Simulation summary

Formula	Space group	Case	Method	Volume [Å³/atom]	observed
AlZn3	R-3m	-	r2SCAN	15	-
PbPd7	Fm-3m	under 2 GPa pressure	r2SCAN+SOC	16	-
AlGaSe3	Cc	-	r2SCAN+rVV10	25	-
Ni2B (dinickel boride)	I4/mcm	under 3 GPa pressure	r2SCAN	8	Ni2B (I4/mcm) at ambient pressure: volume = 8.82 Å³/atom (diffraction)
NbCuZn	P21/m	-	r2SCAN	14	-
GaAuPtMg2	C2/c	-	PET-OMat-S (machine-learned potential)	19	-
IrRuGe	P-62m	-	r2SCAN	15	-
MoCuSi2	P4/nmm	-	r2SCAN	13	-
Al2GaSb3	P3m1	under 4 GPa pressure	SCAN+rVV10	27	-
AlNiTi6	Pm-3	-	HSE06	16	-
InAu3Ca3	Pnma	-	r2SCAN	24	-
SrIr2Sb2	P4/nmm	-	r2SCAN	22	-
C6H16N4O6	P21/c	-	r2SCAN+rVV10	8	volume = 8.22 Å³/atom (150 K, diffraction)
Sr2Ca2AsS2Cl	Imm2	-	PET-MAD-S 1.6 (machine-learned potential)	27	-
SnCo3Ge2	P6/mmm	-	HSEsol	14	-
CaV0.25Sn0.75O3	Pnma	random alloy	r2SCAN+U	12	-